Calculations on the (110) surface of NbCoIrZn (F-43m) (ending in NbCoIrZn over NbCoIrZn) with r2SCAN yield a moment within spheres of topmost atoms (Co) of 1.68 μB.
Calculations on Y2IrSn (P2_1/m) with r2SCAN yield a wavelength (dip in reflectance) of 440 nm and a reflectance (dip in reflectance) of 40 %.
Calculations on O vacancy in BaGeO3 (P212121) (site 4a at 0.24 0.1 0.59, in the growth that favours it most) with r²SCAN with HSE06 band edges (remark: further charges may be stable) yield a formation energy with Fermi level in mid gap of 0.57 eV.
With r2SCAN, we obtain for Heusler Ru2TiAl (Fm-3m) a plasma frequency of 4.86 eV, a rms Fermi velocity of 3.77 ×10⁵ m/s and a resistivity times mean free path of 8.32 ×10⁻¹⁶ Ω m².
Calculations on HfNbF6 (Fm-3m) with PBEsol (remark: doubtful: a missing or small moment may come from starting with too little spin, or none) yield a volume of 17.6 Å³ per atom.
With r2SCAN, we obtain for Ba3SrRh2O9 (P-3m1) a lattice constant a of 5.757 Å, a lattice constant c of 8.133 Å, a density of 6.042 g/cm³, a mean distance to the nearest neighbour of 2.136 Å, a shortest distance from Ba to its first shell of neighbours of 2.537 Å and a longest distance from Ba to its first shell of neighbours of 2.881 Å.
Calculations on ScLaPt2Al2 (P-3m1) (at 8 GPa) with HSE06 yield a lowest optical phonon at the zone centre (negative if imaginary) of 80.04 cm⁻¹.
With HSE06, we obtain for K3NaIrO6 (R-3c) a sizes of the largest moments within atomic spheres (Ir) of 0.46 μB and a sizes of the largest moments within atomic spheres (O) of 0.34 μB.
With r2SCAN, we obtain for Ca3Ag3Sb2As (P-62m) a formation energy of -0.82 eV per atom.
With r2SCAN, we obtain for GaAl6BN8 (P3m1) a volume of 10.0 Å³ per atom.
With r²SCAN+U+rVV10 shifted to the HSE06 gap, we obtain for CsTlNiBr6 (P312) a refractive index at 589 nm (across c) of 2.08 and a refractive index at 589 nm (along c) of 1.96.
Calculations on Cs4AuHCl2 (P2/m) (+1.5% uniaxial strain along [010], other dimensions held) with HSE06 yield a lowest optical phonon at the zone centre (negative if imaginary) of 24.10 cm⁻¹.
With HSE06, we obtain for tantalum replacing lithium (Ta_{Li}) in ferroelectric LiNbO3 a transition level above valence band (+4/+3) of 4.07 eV and a transition level below conduction band (+4/+3) of 1.05 eV.
With r²SCAN+U, we obtain for TlAg2NiF8 (P2/m) a sizes of spin moments (with spin-orbit coupling, Ag) of 0.31 μB and a sizes of spin moments (with spin-orbit coupling, Ni) of 1.71 μB.
Calculations on Sr2Pt2Au (Immm) with r2SCAN yield a wavelength (dip in reflectance) of 410 nm and a reflectance (dip in reflectance) of 37 %.
Calculations on a (001)-oriented surface of KBaPO4 (Pnma) (Ba-terminated, with 2 O beneath, from the bulk band edges) with HSE06 yield a surface electron affinity of -1.44 eV.
Calculations on ScMgGaAl (Pmmm) with r2SCAN yield a states at the Fermi level of 0.28 per eV per atom.
With r2SCAN, we obtain for CsSi (I4_1/acd) an energy above hull of 13 meV/atom, a cohesive energy of 2.83 eV/atom and a density of 3.54 g/cm³.
With r2SCAN, we obtain for RhSn4 (P3_121) (at 2 GPa) a lattice constant a of 6.777 Å, a lattice constant c of 8.596 Å, a density of 8.416 g/cm³, a mean distance to the nearest neighbour of 2.745 Å, a shortest distance from Rh to its first shell of neighbours of 2.712 Å and a longest distance from Rh to its first shell of neighbours of 2.838 Å. Experiment gives RhSn4 (P3121) at ambient pressure a = 6.784, c = 8.616 Å (single crystal, 300 K, X-ray diffraction).
With r²SCAN+rVV10, we obtain for K2SrInAs2 (Pmc21) an interband ε2 (3 eV) of 8.7 and an interband ε2 (5 eV) of 6.2.
With r2SCAN, we obtain for La3Pd4Al2 (C2/m) a formation energy of -0.85 eV per atom.
Calculations on C8H10N4Se2 (C2/c) with r²SCAN+rVV10 yield an elastic constant (C46) of 0.7 GPa.
With MACE-MPA-0+D3(BJ) (machine-learned potential), we obtain for Ba3NiO4 (R-3c) a lowest optical phonon at the zone centre (negative if imaginary) of 46.24 cm⁻¹.
With r²SCAN+rVV10, we obtain for In3Te (P6_3/mmc) an electrons per atom (filled shells, In 5s) of 1.5, a band centre from the Fermi level (filled shells, In 5s) of -4.35 eV, an electrons per atom (filled shells, In 5p) of 1.5, an electrons per atom (filled shells, Te 5s) of 1.8, a band centre from the Fermi level (filled shells, Te 5s) of -11.22 eV and an electrons per atom (filled shells, Te 5p) of 4.1.